First-principles data

At the r2SCAN+rVV10 level, AlPSe₄ in I222 shows a magnetic moment of 0.00 μB per atom.
According to DFT-r2SCAN, K₂Zn₆O₇ in C2/m has a magnetic moment of 0.00 μB per atom.
According to DFT-r2SCAN, mercury(II) molybdate in C2/c has a magnetic moment of 0.00 μB per atom.
At the DFT-r2SCAN level, CsTa(PO4)2 in R-3 shows a magnetic moment of 0.00 μB per atom.
According to r2SCAN+rVV10, KTl₃CuCl₅ in P-4m2 has a magnetic moment of 0.00 μB per atom.
According to DFT-PBE, MnFeCoAs in F-43m has a magnetic moment of 1.25 μB per atom.
According to DFT-r2SCAN, cerium(IV) silicate in I4₁/amd has a magnetic moment of 0.00 μB per atom.
According to DFT-r2SCAN, rutile nickel fluoride has a magnetic moment of 0.00 μB per atom.
At the r2SCAN+rVV10 level, K3NbWO7 in P21/m shows a magnetic moment of 0.00 μB per atom.
At the RPBE level, B2 CoGa (at the lattice parameters of CoAl) shows a magnetic moment of 0.06 μB per atom.
According to r2SCAN+U, LiFeMo₂O₈ in C2/m has a magnetic moment of 0.00 μB per atom.
According to DFT-r2SCAN, rock salt zirconium carbide in Fm-3m has a magnetic moment of 0.00 μB per atom.
At the DFT-PBE level, sodium ferrite in I-42d shows a magnetic moment of 0.00 μB per atom. Measurements on NaFeO2 (R-3m) find a saturation moment per atom of 1.25 μB (in a saturating field, pulsed-field magnetization to 25 T).
According to DFT-r2SCAN, Na₂Ra in Fd-3m (remark: the magnetic order is undecided) has a magnetic moment of 0.00 μB per atom.
According to DFT-r2SCAN, Ca₂Cu₁₂Al₅ in R-3m has a magnetic moment of 0.00 μB per atom.
At the DFT-r2SCAN level, Rb₂SiH₆ in Fm-3m shows a magnetic moment of 0.00 μB per atom.